DFT results

monoclinic ZrO₂ in P2₁/c, Nb-La pair (Nb_Zr–La_Zr) by PBE0 (remark: the host may rearrange around La_Zr–Nb_Zr(+2); the host may rearrange around La_Zr(+1)) -> association energy ((La_Zr–Nb_Zr)[2+] from La_Zr[+] + Nb_Zr[+], energy released on pairing) 0.14 eV
Au₃Zn/InGaAs₂(001) by r2SCAN meta-GGA -> interfacial energy 0.60 J m⁻²
V5Ru3 in Cmmm by r2SCAN meta-GGA -> volume 13.2 Å^3/atom
In2WO5(O2) in P4/nmm by r²SCAN+rVV10 -> volume 11.1 Å^3/atom
Cs₃SrMn₂F₉ in P-3m1 by r²SCAN+U -> average QTAIM charge of Cs 0.91 e, average QTAIM charge of Sr 1.69 e, average QTAIM charge of Mn 1.64 e, average QTAIM charge of F -0.86 e
La₂Ag₂O₂TeSe in P4mm, electron trapped by its own lattice distortion by r2SCAN meta-GGA (remark: no self-trapped carrier was found) -> trapping energy E_trap 0.00 eV
CdZnSeS in P3m1, electrons by r²SCAN with spin–orbit coupling -> S at carrier concentration 1e+18 cm⁻³ and T = 900 K -398 uV/K, S at carrier concentration 1e+19 cm⁻³ and T = 900 K -210 uV/K, S at carrier concentration 1e+20 cm⁻³ and T = 900 K -76 uV/K
TlCu₂MnS₄ in I-42m by r2SCAN meta-GGA -> optical dielectric constant (real part, 633 nm) 5.7, imaginary relative permittivity (2nk) at 633 nm 4.8
LuCuW₂O₈ in P2/c by r2SCAN meta-GGA -> E_above_hull 5 meV per atom, cohesive energy 6.36 eV atom⁻¹, density 8.51 g/cm3, formation energy with SOC -2.439 eV atom⁻¹
hexagonal La₂O₃ in P-3m1, +1% axial strain in the [11-20] direction by DFT (PBEsol) -> average Poisson strain -0.414 %
Ho₆FeSb₂ in P-62m by r²SCAN+rVV10 -> reflectivity at 450 nm 36 %, reflectivity at 550 nm 40 %, reflectivity at 633 nm 44 %, reflectivity at 650 nm 44 %
Ag2PO4 in P-1 by r2SCAN meta-GGA -> 24 component of the elastic stiffness tensor in Voigt notation -2.7 GPa, 25 component of the elastic stiffness tensor in Voigt notation 3.0 GPa, 26 component of the elastic stiffness tensor in Voigt notation -9.9 GPa, 34 component of the elastic stiffness tensor in Voigt notation 2.0 GPa, 35 component of the elastic stiffness tensor in Voigt notation 19.5 GPa, 36 component of the elastic stiffness tensor in Voigt notation -6.4 GPa
Bi2O3 in R-3c by r²SCAN+D4 -> static dielectric constant κ 47.4; vs measured: Bi2O3 (P21/c): static permittivity = 18.2 (298 K, at 2 MHz)
InZrSeS in R3m by r2SCAN meta-GGA -> unscreened Drude ħω_p 3.50 eV, smallest principal Drude plasma energy ħω_p 1.81 eV, lowest plasmon energy 1.70 eV, energy width of the transparent range above the plasmon 0.00 eV, solar absorptance αs (opaque) 56 %, luminous transmittance of a 10 nm thick film 40 %
LiGaS2 in I-42d by r²SCAN+rVV10 -> density 2.96 g/cm3, E_hull (compound itself excluded from the hull) -97 meV per atom, cohesive energy 3.88 eV atom⁻¹; vs measured: LiGaS2 (Pna21): density = 2.94 g/cm³ (calculated X-ray density)
CsGaSnTe3 in Cmcm by r²SCAN+rVV10 -> volume 36.7 Å^3/atom
non-crystalline AsTe (atomic ratio As:Te = 36:64) by r²SCAN with HSE06's shift (remark: a learned potential made the glass) -> refractive index at 1550 nm 4.533
Mg₂Cd₅STe₆ in R3m by PET-MAD-S 1.6 (machine-learned potential) -> lowest optical phonon frequency at Γ (imaginary shown as negative) 16.55 1/cm
Rb₂InHCl₆ in Cm by r²SCAN+rVV10 -> centroid of the occupied H 1s PDOS (E_VBM = 0) -5.54 eV, occupation n_3p per Cl atom 5.5, centroid of the occupied Cl 3p PDOS (E_VBM = 0) -1.14 eV
Sc5AgIn6 in Immm by r2SCAN meta-GGA -> occupation n_5p per In atom 2.4, indium 5p band centre (filled states only, Fermi level at zero) -2.64 eV
K₂DyNpO₆ in Fm-3m by r2SCAN meta-GGA -> distance between the nearest neptunium and oxygen atoms 2.01 Å, distance between the nearest dysprosium and oxygen atoms 2.24 Å, distance between the nearest potassium and oxygen atoms 3.01 Å
HgCdS2 in Pmn21 by HSE06 with spin–orbit coupling -> 900 K conductivity-to-relaxation-time ratio (undoped) 0.0026 ×10¹⁸ per Ω m s
Ca₃ZnO₄ in Cmmm by r2SCAN meta-GGA -> average QTAIM charge of Ca 1.52 e, average QTAIM charge of Zn 1.25 e, average QTAIM charge of O -1.45 e
AgZr₃C₂ in P6₃/mmc by r2SCAN meta-GGA -> density 6.999 g/cm3, mean distance to the closest neighbouring atom 2.418 Å, a-axis lattice constant 3.326 Å, c-axis length 20.09 Å, average nearest-neighbor distance at the 12-coordinate Ag site 3.205 Å
MgIn₂SnO₆ in R3, at T = 300 K by r2SCAN meta-GGA -> κL ∥ a (within one 100 nm grain) 5.4 W m-1 K-1, lattice thermal conductivity along the b axis within a single 100 nm grain 5.4 W m-1 K-1, lattice thermal conductivity κL of an individual 100 nm crystallite along the c axis 5.2 W m-1 K-1
Sc6Rh2Au in Immm by r2SCAN meta-GGA -> ε″ (interband, 0.5 eV) 56, ε″ (interband, 0.75 eV) 54, ε″ (interband, 1 eV) 38, ε″ (interband, 1.25 eV) 34, ε″ (interband, 1.5 eV) 27, ε″ (interband, 2 eV) 19
Rb₄AtBr₃ in Cmmm by r²SCAN+rVV10 shifted to the HSE06 gap -> lowest photon energy with direct absorption coefficient α_dir ≥ 1 μm⁻¹ 4.67 eV, calculated absorption onset energy minus bandgap 0.24 eV, lowest photon energy with direct absorption coefficient α_dir ≥ 10 μm⁻¹ 5.68 eV, α at 589 nm (direct transitions only) 0.00 per μm, photovoltaic efficiency limit of a 0.5 μm film from direct optical transitions 0.0 %
non-crystalline Si₂₃.₂Al₆.₇Ti₃.₂Mg₂.₁O₆₄.₉ by a learned potential -> density 2.367 g/cm3, number of atoms per unit volume 68.797 atoms/nm³, average cation coordination number 4.107
Li₂PtF₆ in P4₂/mnm by r2SCAN meta-GGA -> calculated band-gap energy 3.09 eV
La₅AgBi₃ in P6₃/mcm by r²SCAN+rVV10 -> free-carrier plasma frequency 2.43 eV, root mean square (RMS) electron velocity on the Fermi surface 2.80 ×10⁵ m/s, bulk resistivity × electron mean free path 26.5 ×10⁻¹⁶ Ω m², lowest free-carrier plasma energy 1.70 eV, Drude plasma energy (maximum over directions) 3.45 eV, product of bulk resistivity and mean free path (ρ0λ) along the optimal axis 14.1 ×10⁻¹⁶ Ω m²
Y2TeSe2 in Immm, Te vacancy, in the growth that favours it most by r²SCAN+rVV10 with HSE06 band edges (remark: further charges may be stable) -> E_form at the VBM (q = +2) -0.59 eV, E_form at the VBM (q = +1) 0.89 eV, E_form at the VBM (q = 0) 2.98 eV
ordered In₀.₂Ga₀.₈N in I-4m2 by DFT (PBEsol) -> calculated minimum direct band gap 0.977 eV; vs measured: In0.2Ga0.8N (alloy, P63mc): band gap = 2.58 eV (film, 51 nm, band-edge photoluminescence peak)